DFT results

According to r2SCAN meta-GGA, Ag2Ga3Zn [C2/m, no. 12] has a volume of 16.7 Å³ per atom.
According to DFT (PBEsol), HfNZr [P3m1, no. 156] has a volume of 15.6 Å³ per atom.
At the r2SCAN meta-GGA level, MgPPd [P21/m, no. 11] shows a volume of 15.7 Å³ per atom.
At the PET-OMat-S+D3(BJ) (machine-learned potential) level, InSe2 [C2/m] shows a volume of 25.7 Å³ per atom.
In the lab, C8H9NOS (P-1) shows a volume of 10.35 Å³/atom (223 K, diffraction). At the r²SCAN+rVV10 level, C8H9NOS [P-1, no. 2] shows a volume of 9.6 Å³ per atom.
At the DFT-LDA level, Cu2In2SSe3 [C2] shows a volume of 22.6 Å³ per atom.
According to r2SCAN meta-GGA, AlHf2O3 [Cmmm, no. 65] has a volume of 14.9 Å³ per atom.
According to r2SCAN meta-GGA, Sr2NpO4 [Pbam] has a volume of 16.3 Å³ per atom.
According to r2SCAN meta-GGA, BaCo2O6 [P-31m] has a volume of 13.2 Å³ per atom.
According to HSE06 hybrid DFT, GaMgTi [P63/mmc, no. 194] has a volume of 16.9 Å³ per atom.
At the OFR2 level, In2Rh [Fm-3m, no. 225] shows a volume of 20.7 Å³ per atom.
As measured, FeGa (R-3m) has a volume of 13.33 Å³/atom (diffraction). According to r2SCAN meta-GGA, FeGa [R-3m, no. 166] has a volume of 13.3 Å³ per atom.
At the HISS level, V4MoWMnFe [Pmm2] (1 + 1 superlattice) shows a volume of 12.8 Å³ per atom.
At the SevenNet-l3i5 (machine-learned potential) level, RhAl3 [P63/mmc] shows a volume of 15.5 Å³ per atom.
At the rev-vdW-DF2 level, Mo3Se2Te6Zr [P3m1, no. 156] shows a volume of 25.1 Å³ per atom.
According to r2SCAN meta-GGA, CaCl5Ti [C2/c, no. 15] has a volume of 26.8 Å³ per atom.
According to HSE06 hybrid DFT, Be4KP3 [P4/mmm, no. 123] has a volume of 15.7 Å³ per atom.
At the DFT-LDA level, BiOSc3 [Pm-3m, no. 221] shows a volume of 16.9 Å³ per atom.
According to r²SCAN+rVV10, C14H13N3O3S [P21] has a volume of 9.6 Å³ per atom.
At the r2SCAN meta-GGA level, ordered Hg0.5Cd0.5Se0.75Te0.25 [Pm, no. 6] ((100) in-plane biaxial strain of +0.75%) shows a volume of 31.0 Å³ per atom.
At the DFT (PBEsol) level, L10 PtPd [P4/mmm] shows a volume of 14.7 Å³ per atom.
At the r2SCAN meta-GGA level, Fe2MnPt5 [Cmmm, no. 65] shows a volume of 14.5 Å³ per atom.
At the r2SCAN meta-GGA level, Zn2SnSiSb3P [P1] shows a volume of 27.0 Å³ per atom.
According to PET-MAD-S 1.6 (machine-learned potential), SSc3Se2 [Immm, no. 71] has a volume of 19.4 Å³ per atom.